Calculated properties

- zinc tin oxide (ZnSn₂O₃) (#44): r2SCAN+rVV10 net magnetic moment 0.00 μB per atom
- potassium cuprate(III) (#63): r2SCAN+U volume 17.3 Å³ per atom [observed: volume = 17.33 Å³/atom (diffraction)]
- Ca₂HfZrSb₂P₂ (#10): rev-vdW-DF2 volume 24.6 Å³ per atom
- barium bismuth oxide (Ba₅Bi₂O₂) (#123): HSE06 + SOC undoped conductivity over relaxation time (a, 300 K) 0.028 ×10¹⁸ per Ω m s, undoped conductivity over relaxation time (a, 600 K) 0.34 ×10¹⁸ per Ω m s, undoped conductivity over relaxation time (a, 900 K) 0.99 ×10¹⁸ per Ω m s, undoped conductivity over relaxation time (c, 300 K) 0.038 ×10¹⁸ per Ω m s, undoped conductivity over relaxation time (c, 600 K) 0.49 ×10¹⁸ per Ω m s, undoped conductivity over relaxation time (c, 900 K) 1.6 ×10¹⁸ per Ω m s
- NASICON-type BaTi₄(PO₄)₆: r2SCAN shifted to the HSE06 gap onset of direct absorption at 1 per μm 4.68 eV, computed onset above band gap 0.02 eV, onset of direct absorption at 10 per μm 4.80 eV, direct absorption at 589 nm 0.00 per μm, efficiency of an ideal solar cell 0.5 μm thick by direct absorption 0.0 %
- Hf5Sn3 (P63/mcm): RPBE formation energy -0.34 eV per atom
- CsSrBi (P4/nmm), temperature: 300, mass of: Cs, mass: 39.1: Boltzmann equation in r2SCAN, with Cs's mass set to 39.1 mean lattice thermal conductivity at 300 K by the Boltzmann equation in r2SCAN, with one element's mass changed 0.94 W/(m K), lattice thermal conductivity in its best direction at 300 K by the Boltzmann equation in r2SCAN, with one element's mass changed 1.13 W/(m K), lattice thermal conductivity in its worst direction at 300 K by the Boltzmann equation in r2SCAN, with one element's mass changed 0.56 W/(m K), ratio of the best direction's lattice thermal conductivity to the worst's at 300 K by the Boltzmann equation in r2SCAN, with one element's mass changed 2.02, mean lattice thermal conductivity with one isotope of each element at 300 K by the Boltzmann equation in r2SCAN, with one element's mass changed 0.94 W/(m K), mean width of the phonons, as a share of their frequency, at 300 K by the Boltzmann equation in r2SCAN, with one element's mass changed 4.06 %
- samarium yttrium vanadium oxide (SmY₃V₄O₁₆) (#21): r2SCAN volume 13.5 Å³ per atom
- TiZr (Pmma): PBEsol density of states within about 0.2 eV of the Fermi level 1.204 states/eV per atom, Drude plasma energy (mean over directions) 3.866 eV, resistivity times mean free path, ρλ (mean over directions) 12.46 10⁻¹⁶ Ω m²
- lithium manganese ruthenium oxide (LiMnRuO₆) (#5): r2SCAN mean electron effective mass 5.70 electron masses
- copper vanadium oxide (Cu₄VO₄) (#14): r2SCAN+U formation energy -1.17 eV per atom
- Sr4SbAs2 (I-42d): HSE06 computed band gap 0.00 eV
- Pd-Au compound Pd₇Au₅ (#12): Meep, on r2SCAN+rVV10 wire-grid extinction ratio at 365 nm 22.8 dB, wire-grid transmittance at 365 nm 66 %
- barium lead nitride (Ba₃PbN) (#194): HSE06 computed band gap 0.00 eV
- manganese nickel phosphide (MnNi₅P) (#123): MACE-MPA-0 (machine-learned potential) shear modulus (Hill average) 82.55 GPa, Young's modulus (Hill average) 215.5 GPa, elastic constant C11 262.6 GPa, elastic constant C12 139.3 GPa, elastic constant C13 144.4 GPa, elastic constant C33 281.2 GPa
- BaGaSnH (P3m1), Sn on Ga's site, in equilibrium with the phases into which the crystal would decompose: r2SCAN with HSE06 band edges (remark: further charges may be stable) formation energy with Fermi level in mid gap 0.87 eV
- δ-uranium trioxide: r2SCAN+U net magnetic moment 0.00 μB per atom
- dolomite-type MgSn(BO₃)₂, O self-interstitial: r2SCAN with HSE06 band edges (remark: further charges may be stable) zero phonon line (hole capture at charge -2) 3.56 eV, relaxation energy (hole capture at charge -2) 1.26 eV, mean phonon energy (hole capture at charge -2) 71 meV, lower bound on the Huang Rhys factor (hole capture at charge -2) 17.8, classical barrier to nonradiative capture (hole capture at charge -2) 1.06 eV, emission peak if radiative (hole capture at charge -2) 2.31 eV
- cesium manganese tin chloride (Cs₄Mn₃SnCl₁₂) (#229): r2SCAN+U+rVV10 shifted to the HSE06 gap refractive index at long wavelengths 1.85, electronic permittivity 3.44, refractive index at 589 nm 1.90, Abbe number 23, onset of direct absorption at 1 per μm 3.87 eV, computed onset above band gap 0.09 eV
- Pnma MoO3(100) on P-3m1 SrMg2As2(0001): r2SCAN+rVV10 with HSE06 band edges valence offset (film less substrate) -2.64 eV, conduction offset (film less substrate) -1.29 eV
- silver scandium gallium sulfide (Ag₂ScGaS₄) (#121): r2SCAN (remark: doubtful) hole mass (harmonic mean over directions) 1.180 m_e
- Fr₂OsBrClF₄ (#42): HSE06 computed band gap 2.03 eV
- BaPbHfNbO₆ (#216): HSE03 density of states within about 0.4 eV of the Fermi level 0.288 states/eV per atom
- manganese chromium oxide (MnCr₂O₈) (#147), ultrathin sheet, 1-layer: rVV10 cleavage energy 0.32 J/m²
- sodium calcium vanadium oxide (NaCaVO₄) (#63): HSE06 computed band gap 5.38 eV
- tetragonal PbTiO3 (P4mm): r2SCAN electrons per atom (filled shells, Pb 6s) 1.8, band centre from the valence band top (filled shells, Pb 6s) -5.64 eV, electrons per atom (filled shells, Pb 6p) 0.9, band centre from the valence band top (filled shells, Pb 6p) -3.65 eV, electrons per atom (filled shells, Ti 3d) 2.0, band centre from the valence band top (filled shells, Ti 3d) -3.67 eV
- nickel gallium silicide (Ni₆Ga₈Si) (#148): r2SCAN mean interband ε2 from 800 to 2500 nm 16
- BaSr(SO₄)₂ (#164): r2SCAN (remark: has imaginary modes) electronic permittivity 2.36, refractive index 1.54, birefringence 0.010, reflectance below the gap 0.045, electronic polarisability 15.1 Å³ per formula unit, highest polar longitudinal frequency 1198 cm-1
- titanium tungsten rhenium silicide (Ti₃W₂ReSi₁₂) (#21): r2SCAN density 7.09 g/cm³, energy above competing phases 22 meV/atom, cohesive energy 5.62 eV/atom, states at Fermi level 0.49 per eV per atom
- Sr3La2As4 (P41212): r2SCAN formation energy -1.53 eV per atom
- FeSi-type RuGe (111), Ge termination above 3 Ru, from the bulk band edges: r2SCAN surface electron affinity 4.73 eV
- Hf₃GeC₂ (#63): r2SCAN formation energy -0.84 eV per atom